Computed values

AM05 gives CdZnSrF6 in P312, trigonal (+1% biaxial strain in the (0001) plane) a V/N of 15.6 Å³/atom.
DFT (r2SCAN) gives Li3CuTe2 in Ibam a V/N of 20.8 Å³/atom.
Experimentally, Ca2AsI (R-3m) has a volume of 31.10 Å³/atom (diffraction). DFT (r2SCAN) predicts that Ca2AsI in R3m, rhombohedral has a V/N of 31.7 Å³/atom.
DFT (r2SCAN) gives Mn7Si3O14 in P21 a V/N of 11.3 Å³/atom.
DFT (r2SCAN) gives Ga3AgCa4 in Pmm2, orthorhombic a V/N of 26.2 Å³/atom.
DFT (r2SCAN) predicts that W3Zr2B3 in P21/m, monoclinic has a V/N of 13.1 Å³/atom.
r2SCAN+rVV10 predicts that ordered MnSe0.125Te0.875 in P3m1, trigonal (remark: not the ground state) has a V/N of 31.1 Å³/atom.
DFT-PBEsol predicts that HfCdCu2Se4 in I-42m, tetragonal has a V/N of 23.7 Å³/atom.
r2SCAN+rVV10 predicts that Cd2K2Te2Se in C2/m, monoclinic has a V/N of 33.9 Å³/atom.
When Hg2Pt (P4/mmm) is measured, the volume is 21.33 Å³/atom (diffraction). vdW-DF2 predicts that Hg2Pt in P4/mmm, tetragonal has a V/N of 26.4 Å³/atom.
SevenNet-0 (machine-learned potential) gives HgCu2SiSTe3 in Cm, monoclinic a V/N of 26.5 Å³/atom.
HISS gives BaSrLi in I4mm a V/N of 50.0 Å³/atom.
DFT (r2SCAN) gives RuAuLaO4 in P2/c, monoclinic a V/N of 16.2 Å³/atom.
DFT (r2SCAN) gives WAg3O3F3 in R3, rhombohedral a V/N of 14.0 Å³/atom.
r2SCAN+rVV10 predicts that AgTaSb2S6 in Pmc21 has a V/N of 23.1 Å³/atom.
DFT (r2SCAN) predicts that Cu4SiP8 in I41/a, tetragonal has a V/N of 16.3 Å³/atom.
r2SCAN+rVV10 gives InSiS3 in P-31m, trigonal a V/N of 21.9 Å³/atom.
DFT (r2SCAN) gives Pt3MgO6 in Cmmm, orthorhombic a V/N of 11.2 Å³/atom.
DFT (r2SCAN) gives HfCoAl4 in Pmma a V/N of 15.5 Å³/atom.
SCAN predicts that CsLuCdSe3 in Cmcm has a V/N of 30.9 Å³/atom.
Experimentally, Ba2NiTeO6 (R-3m) has a volume of 13.87 Å³/atom (diffraction). DFT-PBEsol gives Ba2NiTeO6 in Fm-3m (remark: not the ground state) a V/N of 13.1 Å³/atom.
DFT (r2SCAN) gives PuPa4O10 in R-3m, rhombohedral a V/N of 13.6 Å³/atom.
r2SCAN+rVV10 predicts that Pu2LiCl6 in P21/c, monoclinic has a V/N of 22.9 Å³/atom.
revPBE+D3 predicts that CrOCl in Pmmn, orthorhombic has a V/N of 15.7 Å³/atom.